[HSE06] Mg2ZrPbO6 in R3, no. 146, (0001) in-plane biaxial strain of +3%: electron effective mass = 0.53 mₑ
[r2SCAN+rVV10] La4SbP3 in Pmmm: ħω_p = 0.56 eV, rms Fermi velocity ⟨v_F²⟩^(1/2) = 3.17 ×10⁵ m/s, ρ_0 × λ = 530 ×10⁻¹⁶ Ω m², lowest Drude plasma frequency = 0.54 eV, max. plasma freq. = 0.60 eV, resistivity–mean free path product along the best axis = 512 ×10⁻¹⁶ Ω m²
[r2SCAN] Sc2Ru3Si5 in Ibam, no. 72: Sc 3d PDOS at E_F (states/eV/Sc atom) = 0.16, Ru 4d PDOS at E_F (states/eV/Ru atom) = 0.18, Si 3p PDOS at E_F (states/eV/Si atom) = 0.078
[HSE06] ScSbSe3 in P21/m, no. 11, F replacing Se, on the 2e position, fractional coordinates 0.09, 0.25, 0.83: (+1/0) defect level above the top of the valence band = 0.60 eV, (+1/0) defect level below the bottom of the conduction band = 0.53 eV, (0/-1) defect level above the top of the valence band = 1.13 eV, (0/-1) defect level below the bottom of the conduction band = 0.01 eV
[r2SCAN+rVV10] C5H13Cl3N2Zn in P21, no. 4: Pugh's ratio B/G = 2.78, longitudinal elastic wave velocity (v_l) = 3.57 km s⁻¹, transverse speed of sound = 1.76 km s⁻¹, mean acoustic wave velocity = 1.97 km s⁻¹, Debye temperature (Θ_D) = 268 K, κ_L,min = 0.82 W m⁻¹ K⁻¹
[r2SCAN] Ni7Pt5 in P2, no. 3 (remark: metallic, and in good metals electrons carry most of the heat): Pugh's ratio B/G = 2.55, longitudinal elastic wave velocity (v_l) = 4.71 km s⁻¹, transverse speed of sound = 2.39 km s⁻¹, mean acoustic wave velocity = 2.68 km s⁻¹, Debye temperature (Θ_D) = 341 K, κ_L,min = 0.96 W m⁻¹ K⁻¹
[BEEF-vdW] AgZn2InO4 in I-42m, no. 121: wavenumber of the lowest-lying optical phonon at the Brillouin zone centre (negative if imaginary) = 57.91 cm-1
[AFQMC on the volume (with the RPA's size correction and r2SCAN's curve)] Ruddlesden-Popper Ba2ZrS4: AFQMC atomic volume = 27.53 A^3/atom, bulk modulus from auxiliary-field quantum Monte Carlo = 63 GPa
[r2SCAN with HSE06 band edges] K4Er3ScO8 in R-3m, no. 166, Zr replacing Sc, in the growth limit that most favours this defect (remark: further charges may be stable): formation energy with the Fermi level at midgap = -1.23 eV
[r2SCAN] La4GePTe2 in P2/m, no. 10, neutral missing La atom (next to 1 Ge, 2 P and 3 Te), calculated in a cell of 32 atoms: density of electronic states g(E) within roughly 0.4 eV on either side of the Fermi level = 0.207 states/eV per atom
[r2SCAN] CuMnZrS4 in Imma, no. 74, at a temperature of 300 K (remark: metallic, and in good metals electrons carry most of the heat; the lattice part leaves out scattering by electrons, so may be too high): lattice thermal conductivity κ_L in the a direction = 3.6 W m⁻¹ K⁻¹, b-axis lattice thermal conductivity = 3.0 W m⁻¹ K⁻¹, κ_lat (c axis) = 2.5 W m⁻¹ K⁻¹
[r2SCAN+rVV10] Rb3GaSb2 in Ibam, no. 72: hull distance = 24 meV per atom, cohesion energy = 2.37 eV per atom, density = 3.90 g/cm3, E_form (SOC) = -0.519 eV per atom
[evGW0@r2SCAN] vacancy-ordered double perovskite Cs2PtCl6, +1.6% [110] uniaxial strain: computed bandgap = 5.05 eV [measured: unstrained Cs2PtCl6 (Fm-3m): optical gap = 2.16 eV (powder)]
[r2SCAN+rVV10] Y3GeTe2 in C2/c, no. 15: imaginary part of the interband dielectric function at 0.5 eV = 3.9, imaginary part of the interband dielectric function at 0.75 eV = 3.4, imaginary part of the interband dielectric function at 1 eV = 2.8, imaginary part of the interband dielectric function at 1.25 eV = 2.1, imaginary part of the interband dielectric function at 1.5 eV = 6.6, imaginary part of the interband dielectric function at 2 eV = 7.6
[r2SCAN] ScCoSb in F-43m: elastic tensor component C11 = 182 GPa, elastic tensor component C12 = 49.8 GPa, elastic tensor component C44 = 57.9 GPa
[HSE06] SrCuSeF in P4/nmm: electron effective mass = 0.27 mₑ
[HSE06] beta-VO(SO4): size of the largest magnetic moment inside any vanadium atomic sphere = 0.73 μB, size of the largest magnetic moment inside any oxygen atomic sphere = 0.12 μB
[r2SCAN+rVV10] bilayer with WSe2 on top of HfSSe: areal binding energy = 15.7 meV/Å², interlayer distance = 3.51 Å, interfacial dipole step ΔV = -0.0671 eV
[r2SCAN+rVV10 shifted to the HSE06 gap] PbN2Br2 in C2/m: absorption threshold for vertical transitions at α = 1 μm⁻¹ = 4.03 eV, computed absorption edge offset above E_g = 0.38 eV, absorption threshold for vertical transitions at α = 10 μm⁻¹ = 4.63 eV, direct contribution to the absorption coefficient at 589 nm = 0.00 per μm, ideal solar conversion efficiency of a 0.5 micron thick PV cell without phonon-assisted absorption = 0.0 %
[HSE06 + spin-orbit coupling] junction between In0.1875Al0.1875Ga0.625P and AlP0.9375As0.0625 grown on In0.0625Ga0.9375P(001): conduction band offset ΔE_c (positive if lower in the first layer) = -0.437 eV, valence band offset ΔE_v (positive if lower in the second layer) = 0.499 eV, computed bandgap of the first layer = 2.12 eV, computed bandgap of the second layer = 2.18 eV
[r2SCAN+rVV10 with HSE06 band edges] h-BN in P63/mmc, Li on B's site: (0/-1) defect level above the top of the valence band = 2.62 eV, (0/-1) defect level below the bottom of the conduction band = 2.90 eV, (-1/-2) defect level above the top of the valence band = 3.66 eV, (-1/-2) defect level below the bottom of the conduction band = 1.86 eV
[r2SCAN shifted to the HSE06 gap] Ba2HgF6 in Immm, no. 71: absorption threshold for vertical transitions at α = 1 μm⁻¹ = 5.72 eV, computed absorption edge offset above E_g = 0.64 eV, absorption threshold for vertical transitions at α = 10 μm⁻¹ = 6.01 eV, direct contribution to the absorption coefficient at 589 nm = 0.00 per μm, ideal solar conversion efficiency of a 0.5 micron thick PV cell without phonon-assisted absorption = 0.0 %
[r2SCAN] SrTiGeO5 in P21/c, no. 14, at a temperature of 600 K: phonon frequency below which 50% of the heat is carried = 77 cm-1, phonon frequency below which 90% of the heat is carried = 406 cm-1
[LDA] Ti2VSSe5 in P3m1, no. 156, +4.5% [11-20]/[1-100] shear strain: net magnetization = 0.11 μ_B/atom
[r2SCAN] Nb11VB23H in Cm, no. 8: atomic volume = 9.1 A^3/atom
[r2SCAN+U] Ba4Nb3VO12 in Im-3m, no. 229: CIELAB lightness L* = 31, a* (CIELAB colour) = 21, b* = -6, C* (CIELAB color) = 22
[revTPSS] CaRh2P2 in I4/mmm, no. 139: density = 6.66 g/cm3, density of states at the Fermi energy = 0.65 per eV per atom
[r2SCAN] Y2Rh2Pd in P4/mbm, no. 127: electric field gradient (EFG) V_zz at yttrium nuclei = -7.58 ×10²¹ V/m², quadrupole asymmetry parameter for yttrium = 0.24, electric field gradient (EFG) V_zz at rhodium nuclei = 11.0 ×10²¹ V/m², quadrupole asymmetry parameter for rhodium = 0.53, electric field gradient (EFG) V_zz at palladium nuclei = 8.42 ×10²¹ V/m², quadrupole asymmetry parameter for palladium = 0.00
[r2SCAN] V4Rh3Ir2 in C2/m: worst-axis resistivity scaling figure of merit ρ_0 × λ = 19.9 ×10⁻¹⁶ Ω m²
[r2SCAN+SOC] Mg2PdAu8 in C2/m, no. 12, (110) face, d_slab = 11.6 Å: workfunction = 4.47 eV
[MS2] Au7Pt in Fm-3m, no. 225: formation energy from the elements = 0.01 eV per atom
[r2SCAN+U+rVV10] Rb2CrSnBr6 in I4/mmm, no. 139: net magnetization = 0.00 μ_B/atom